Computed values

r2SCAN+D4 run on orthorhombic Te2Cl (ditellurium chloride) (#69) finished: volume = 31.2 A^3/atom
DFT (PBE) run on 1T-cobalt disulfide finished: volume = 15.4 A^3/atom; vs measured: CoS2 (Pa-3): volume = 14.16 Å³/atom (295 K, diffraction)
r2SCAN+U run on K2MgGeO4 (I-4) finished: volume = 15.4 A^3/atom
r2SCAN meta-GGA run on orthorhombic Tl2Te2Se (#62) finished: volume = 33.7 A^3/atom
r2SCAN+rVV10 run on Rb6HCl3 (P3m1) finished: volume = 43.2 A^3/atom
r2SCAN meta-GGA run on orthorhombic BaNi4S4 (#65) finished: volume = 19.6 A^3/atom
r2SCAN meta-GGA run on triclinic PtRhF6 (#2) finished: volume = 12.4 A^3/atom
DFT (PBE) run on tetragonal BaAu2Be2 (#139) finished: volume = 20.9 A^3/atom
r2SCAN meta-GGA run on rhombohedral Li2FeO2 (#166) finished: volume = 10.8 A^3/atom
DFT (PBE) run on Cd2ZnTe3 (I-4m2) finished: volume = 33.8 A^3/atom
r2SCAN meta-GGA run on AlAs (aluminum arsenide), -2.4% strain applied along the [110] axis finished: volume = 22.6 A^3/atom; vs measured: unstrained AlAs (F-43m): volume = 22.67 Å³/atom (diffraction)
DFT (PBEsol) run on cubic Sn3PbTe4 (#221) finished: volume = 31.5 A^3/atom
r2SCAN meta-GGA run on A15 Nb3Ga (Pm-3n) finished: volume = 17.2 A^3/atom; vs measured: volume = 17.21 Å³/atom (diffraction)
AM05 run on Ti2AlN MAX phase, (0001) plane strained biaxially by -3% finished: volume = 12.3 A^3/atom
DFT (PBE) run on cubic KF (potassium fluoride) (#225) finished: volume = 19.9 A^3/atom; vs measured: volume = 19.11 Å³/atom (diffraction)
PET-MAD-S 1.6 (machine-learned potential) run on TaNbS2F4 (P4/mmm), 2 + 2 superlattice finished: volume = 19.5 A^3/atom
r2SCAN+U run on KFeO2 (P3221) finished: volume = 15.9 A^3/atom; vs measured: KFeO2 (Pbca): volume = 15.55 Å³/atom (diffraction)
r2SCAN+U run on AcCoO3 (Pm-3m) finished: volume = 12.1 A^3/atom
r2SCAN+rVV10 run on chalcopyrite cadmium tin phosphide finished: volume = 25.2 A^3/atom
DFT (PBE) run on zinc-blende CdS (F-43m), -1.5% biaxial strain in the (111) plane finished: volume = 25.4 A^3/atom; vs measured: unstrained CdS (F-43m): volume = 24.81 Å³/atom (diffraction)
PET-OMAD-S (machine-learned potential) run on NaLi5Sb2 (P3m1) finished: volume = 20.8 A^3/atom
r2SCAN meta-GGA run on Rh2FeSn (Fm-3m) finished: volume = 15.0 A^3/atom
GFN1-xTB (tight binding) run on zinc-blende SiGe, (001) plane strained biaxially by +0.5% finished: volume = 23.3 A^3/atom
r2SCAN meta-GGA run on ThMn12-type LuFe12 finished: volume = 13.0 A^3/atom